{"formula": "Ag₂PbWO₆", "sg": "R3, #146", "xc": "HSE06", "calculated band gap [eV]": 1.32}
{"formula": "BiSeI", "sg": "Pnma", "xc": "HSE06", "calculated band gap [eV]": 2.19, "measured": "band gap 1.29 eV (powder, diffuse reflectance)"}
{"formula": "zinc-blende GaP", "sg": "F-43m", "case": "at 1.5 GPa", "xc": "vdW-DF2", "calculated band gap [eV]": 1.75, "measured": "GaP (zincblende, F-43m) at ambient pressure: band gap 2.25 eV (indirect)"}
{"formula": "WNb", "sg": "Pm3̄m, #221", "case": "lattice parameters set to WMo values", "xc": "r2SCAN", "calculated band gap [eV]": 0.00}
{"formula": "brucite MgH₂O₂", "sg": "P3̄m1, #164", "case": "+3% biaxial strain parallel to (0001)", "xc": "r2SCAN+rVV10", "calculated band gap [eV]": 5.04}
{"formula": "KLaO₂", "sg": "R3̄m, #166", "xc": "HSE06", "calculated band gap [eV]": 5.22}
{"formula": "TaNiSi", "sg": "F4̄3m, #216", "case": "lattice parameters set to HfNiSi values", "xc": "WC", "calculated band gap [eV]": 0.00}
{"formula": "RbBe₂F₅", "sg": "P321, #150", "xc": "HSE06", "calculated band gap [eV]": 9.19}
{"formula": "Li₂ThP₂", "sg": "P3̄m1, #164", "xc": "r2SCAN+rVV10", "calculated band gap [eV]": 1.51}
{"formula": "ordered Cd₀.₅Zn₀.₅Se", "sg": "P4̄m2, #115", "case": "at a pressure of 4 GPa", "xc": "HSE06@PBE", "calculated band gap [eV]": 1.93, "measured": "Cd0.5Zn0.5Se (alloy, F-43m) at ambient pressure: band gap 2.1 eV (experimental value quoted from Adachi's 2009 compilation)"}
{"formula": "Pb₃SI₃Br", "sg": "P2₁/m, #11", "xc": "HSE06+D3", "calculated band gap [eV]": 2.56}
{"formula": "α-CaF₂", "xc": "HSE06", "calculated band gap [eV]": 9.45, "measured": "band gap 12.6 eV"}
{"formula": "modified pyrochlore RbNiCrF₆", "sg": "Imma, #74", "xc": "PBE", "calculated band gap [eV]": 1.25}
{"formula": "RuRh₈", "sg": "Immm, #71", "case": "nonmagnetic calculation", "xc": "r2SCAN", "calculated band gap [eV]": 0.00}
{"formula": "BaTe₃", "sg": "P4̄2₁m, #113", "xc": "r2SCAN+rVV10", "calculated band gap [eV]": 1.08}
{"formula": "rock-salt SrTe", "sg": "Fm-3m", "xc": "revPBE", "calculated band gap [eV]": 2.28, "measured": "smallest direct gap 3.6 eV (optical spectroscopy)"}